Al₅Ba₆N (R3̄c) by r²SCAN -> modulus of rigidity 16.7 GPa, modulus of elasticity 42.0 GPa, Poisson's ratio σ 0.25, crystallographic density D_x 4.02 g/cm^3, K 28.5 GPa, universal anisotropic index 0.22
GaPtCu₂ (P4/mmm) by r²SCAN -> modulus of rigidity 50.6 GPa, modulus of elasticity 139 GPa, Poisson's ratio σ 0.37, crystallographic density D_x 12.4 g/cm^3, K 178 GPa, universal anisotropic index 0.86
BiSbTeSe₂ (R3m) by r2SCAN+rVV10 -> modulus of rigidity 20.6 GPa, modulus of elasticity 51.3 GPa, Poisson's ratio σ 0.25, crystallographic density D_x 6.83 g/cm^3, K 30.6 GPa, universal anisotropic index 1.6; vs experiment: BiSbTeSe2 (alloy, R-3m): bulk modulus = 46.5 GPa (high-pressure X-ray diffraction)
InPd₂Tb₂ (P4/mbm) by r²SCAN -> modulus of rigidity 35.2 GPa, modulus of elasticity 93.8 GPa, Poisson's ratio σ 0.33, crystallographic density D_x 9.76 g/cm^3, K 93.1 GPa, universal anisotropic index 0.34
strontium pyroniobate (C2/m) by r²SCAN -> modulus of rigidity 21.9 GPa, modulus of elasticity 60.2 GPa, Poisson's ratio σ 0.38, crystallographic density D_x 4.00 g/cm^3, K 80.1 GPa, universal anisotropic index 2.1; vs experiment: Sr2Nb2O7 (Cmc21): density = 5.1 g/cm³ (X-ray density)
C₄H₁₂N₂O₈P₂Zn₂ (P1̄) by r2SCAN+rVV10 -> modulus of rigidity 20.3 GPa, modulus of elasticity 51.1 GPa, Poisson's ratio σ 0.26, crystallographic density D_x 2.63 g/cm^3, K 31.0 GPa, universal anisotropic index 1.3
GaInZnSe₄ (I4̄) by r2SCAN+rVV10 -> modulus of rigidity 23.6 GPa, modulus of elasticity 60.1 GPa, Poisson's ratio σ 0.27, crystallographic density D_x 5.34 g/cm^3, K 43.6 GPa, universal anisotropic index 1.1
L12 yttrium trialuminide (Pm3̄m) by r²SCAN -> modulus of rigidity 71 GPa, modulus of elasticity 166 GPa